Computed values

AuNb2 [P4/nmm] / PBEsol+DMFT / Sommerfeld parameter γ 6.804 mJ/(mol K²)
trirutile nickel tantalate (NiTa2O6) / r²SCAN+U / 300 K volume 11.44 Å^3/atom / mass density at 300 K 8.33 g/cm^3 / static bulk modulus B0 209 GPa / modulus of hydrostatic compression at a temperature of 0 K 204 GPa / modulus of hydrostatic compression at a temperature of 300 K 201 GPa / heat capacity Cp at 300 K 171.9 J/(mol K); vs expt.: volume = 11.33 Å³/atom (diffraction)
Al3Pd4Mg [P4/mmm] / r2SCAN / energy above the convex hull 12 meV per atom / cohesive energy per atom 4.48 eV per atom / density of states at the Fermi level 0.32 per eV per atom / band-structure Sommerfeld coefficient γ_band 6.08 mJ/(mol K²) / ρ_calc 7.59 g/cm^3
SnGa3Cu3Se8 [P-4] / r²SCAN, harmonic, at constant volume / r2SCAN harmonic phonon heat capacity at 298 K 356 J/(mol K)
(001)-oriented Ga4Rh surface [P-421c], 9.7 Å film / PBEsol+DMFT / Sommerfeld parameter γ 2.980 mJ/(mol K²)
NbTaP2 [Pm] / PBEsol+DMFT / Sommerfeld parameter γ 4.732 mJ/(mol K²)
SnNi5 [C2/m] / r2SCAN / energy above the convex hull 56 meV per atom / cohesive energy per atom 4.45 eV per atom / density of states at the Fermi level 1.05 per eV per atom / band-structure Sommerfeld coefficient γ_band 14.88 mJ/(mol K²) / ρ_calc 9.58 g/cm^3 / SOC-corrected formation energy -0.033 eV per atom
amorphous (Al2O3)0.79(B2O3)0.21 / r²SCAN+rVV10 (remark: a learned potential made the glass) / S_vib at T = 300 K 1.49 k_B per atom / energy of zero-point motion 99.6 meV per atom